{"formula": "LiMgBO3", "sg": "P-1, triclinic", "xc": "DFT-HSE06", "theoretical energy band gap [eV]": 6.66}
{"formula": "potassium gold arsenide (K5AuAs2)", "sg": "R-3m, rhombohedral", "xc": "DFT-HSE06", "theoretical energy band gap [eV]": 1.38}
{"formula": "D019 WIr3", "xc": "DFT-r2SCAN", "theoretical energy band gap [eV]": 0.00}
{"formula": "magnesium tantalum oxide (Mg5Ta4O15)", "sg": "P1, triclinic", "xc": "DFT-r2SCAN", "theoretical energy band gap [eV]": 4.11}
{"formula": "K2CdSiTe4", "sg": "Fmm2, orthorhombic", "case": "biaxial ε_∥ = +0.75%, (010) plane", "xc": "DD-PBE0+SOC", "theoretical energy band gap [eV]": 1.34}
{"formula": "CuFeGaGeO6", "sg": "Cm, monoclinic", "xc": "r2SCAN+U+rVV10", "theoretical energy band gap [eV]": 1.83}
{"formula": "Ti2Si2O7", "sg": "C2/m, monoclinic", "xc": "DFT-PBEsol", "theoretical energy band gap [eV]": 0.00}
{"formula": "Al2B3N5", "sg": "R3m, rhombohedral", "case": "biaxial ε_∥ = -0.75%, (0001) plane", "xc": "DFT-HSE06", "theoretical energy band gap [eV]": 3.92}
{"formula": "Tutton salt Cs2Zn(SO4)2·6H2O", "xc": "DFT-r2SCAN", "theoretical energy band gap [eV]": 5.57}
{"formula": "Sr3AlAs3", "sg": "Cmce", "xc": "DFT-HSE06", "theoretical energy band gap [eV]": 1.58}
{"formula": "intermetallic ZrPdAuSn", "sg": "F-43m, cubic", "xc": "WC", "theoretical energy band gap [eV]": 0.00}
{"formula": "Be2B24C", "sg": "C222, orthorhombic", "xc": "DFT-HSE06", "theoretical energy band gap [eV]": 3.25}
{"formula": "intermetallic CsNa2Bi", "sg": "Pmmn, orthorhombic", "case": "under an applied pressure of 1.5 GPa", "xc": "DFT-HSE06", "theoretical energy band gap [eV]": 0.81}
{"formula": "Sc3Sb2Te", "sg": "P-3m1, trigonal", "xc": "DFT-HSE06", "theoretical energy band gap [eV]": 0.00}
{"formula": "Fr2NaAlCl6", "sg": "Fm-3m", "case": "(110) surface, 10.9 Å film", "xc": "r2SCAN+rVV10", "theoretical energy band gap [eV]": 4.37}
{"formula": "wolframite-type ScTaO4", "xc": "DD-RSH-CAM with spin-orbit coupling", "theoretical energy band gap [eV]": 6.99}
{"formula": "intermetallic Zr2TiCu3", "sg": "P4/mmm, tetragonal", "xc": "WC", "theoretical energy band gap [eV]": 0.00}
{"formula": "Pb3Cd2S2Te3", "sg": "Cm", "xc": "GW (G0W0 from r2SCAN)", "theoretical energy band gap [eV]": 0.74}
{"formula": "intermetallic NbV2Ga2", "sg": "C2/m, monoclinic", "xc": "DFT-HSE06", "theoretical energy band gap [eV]": 0.00}
{"formula": "zincblende GaN", "case": "uniaxially strained by +1.5% along [111]", "xc": "DFT-HSE06", "theoretical energy band gap [eV]": 2.88, "observed": "unstrained GaN (zincblende, F-43m): band gap = 3.3 eV (low temperature)"}
{"formula": "intermetallic SrIrIn3", "sg": "Imma, orthorhombic", "xc": "DFT-r2SCAN", "theoretical energy band gap [eV]": 0.00}
{"formula": "cesium iodide (CsI)", "sg": "Fm-3m, cubic", "xc": "DFT-HSE06", "theoretical energy band gap [eV]": 4.99, "observed": "CsI (Pm-3m): optical gap = 5.88 eV (9 K, three-photon spectroscopy)"}
{"formula": "C4H4ClN3", "sg": "Cmce, orthorhombic", "xc": "DFT-HSE06", "theoretical energy band gap [eV]": 3.39}
{"formula": "CuOF2", "sg": "C2/m, monoclinic", "xc": "DFT-HSE06", "theoretical energy band gap [eV]": 3.80}
{"formula": "ZnS", "sg": "R3m", "case": "on the lattice of ZnSe", "xc": "TASK", "theoretical energy band gap [eV]": 3.25, "observed": "unstrained ZnS (β (cubic)): band gap = 3.6 eV (direct)"}
{"formula": "Mg2NiS4", "sg": "Cmmm", "xc": "PBEsol+DMFT", "theoretical energy band gap [eV]": 0.00}
{"formula": "GaAsSe3", "sg": "Cmc21", "xc": "DFT-HSE06", "theoretical energy band gap [eV]": 0.90}
{"formula": "intermetallic SrPd2Al", "sg": "Pnma, orthorhombic", "xc": "DFT-r2SCAN", "theoretical energy band gap [eV]": 0.00}
{"formula": "Na2HfGeTe4", "sg": "P2/m", "xc": "DFT-HSE06", "theoretical energy band gap [eV]": 0.68}
{"formula": "magnesium hafnium molybdenum oxide (Mg16Hf7MoO32)", "sg": "C2/m, monoclinic", "xc": "DFT-r2SCAN", "theoretical energy band gap [eV]": 0.79}
{"formula": "cesium lithium thallium chloride (CsLi2TlCl6)", "sg": "Cm, monoclinic", "xc": "DFT-HSE06", "theoretical energy band gap [eV]": 3.28}
{"formula": "PdS2O7", "sg": "P21/c", "xc": "DFT-HSE06", "theoretical energy band gap [eV]": 3.02}